compound  symmetry  method  remark  result  lab value
Li2Ti3VN6  Pm  DFT (r2SCAN)  -  maximum local magnetic moment 0.36 Bohr magnetons; μ_0M_s 0.00 T; energy by which FM order is favored over the best competing order -33 meV per magnetic atom  -
Fe7TaO12  C2/m  DFT (r2SCAN)  the magnetic order is undecided  maximum local magnetic moment 3.81 Bohr magnetons; μ_0M_s 0.16 T; abs(P(EF)) 74 %; energy by which FM order is favored over the best competing order -248 meV per magnetic atom  -
Nd2NiO4  No. 138  DFT (r2SCAN)  4f moments left out  maximum local magnetic moment 1.52 Bohr magnetons; μ_0M_s 0.00 T; energy by which FM order is favored over the best competing order -182 meV per magnetic atom  ordered moment 3.2 μB (low-temperature tetragonal (LTT) Ruddlesden-Popper, powder, for Nd, 1.5 K, earlier experiment)
NiGeRuO5  No. 2  r2SCAN+U  the magnetic order is undecided  maximum local magnetic moment 1.69 Bohr magnetons; μ_0M_s 0.30 T; abs(P(EF)) 11 %  -
CuTiS2  No. 31  r2SCAN+rVV10  the magnetic order is undecided  maximum local magnetic moment 0.24 Bohr magnetons; μ_0M_s 0.00 T; abs(P(EF)) 0.00 %; energy by which FM order is favored over the best competing order -2 meV per magnetic atom  -
VPd6Ag  No. 225  DFT (r2SCAN)  -  maximum local magnetic moment 2.08 Bohr magnetons; μ_0M_s 0.16 T; abs(P(EF)) 49 %; energy by which FM order is favored over the best competing order 11 meV per magnetic atom  -
InTaF3  Cmm2  DFT (r2SCAN)  the magnetic order is undecided  maximum local magnetic moment 0.15 Bohr magnetons; μ_0M_s 0.01 T; abs(P(EF)) 4 %; energy by which FM order is favored over the best competing order 1 meV per magnetic atom  -
W2NiCu  P-1  DFT (r2SCAN)  the magnetic order is undecided  maximum local magnetic moment 0.86 Bohr magnetons; μ_0M_s 0.00 T; abs(P(EF)) 0.00 %; energy by which FM order is favored over the best competing order 0.0 meV per magnetic atom  -